Computed values

[DFT (PBEsol)] KFrCl2 (R-3m, no. 166): volume = 36.6 Å³ per atom
[PET-OMat-S (machine-learned potential)] Zn2SSe (C2, no. 5): volume = 21.9 Å³ per atom
[r2SCAN+rVV10] Ca3PCl3 (Pm-3m, no. 221): volume = 25.8 Å³ per atom [experimental value: volume = 26.22 Å³/atom (diffraction)]
[MACE-MPA-0 (machine-learned potential)] PtV4 (C2/m, no. 12): volume = 13.8 Å³ per atom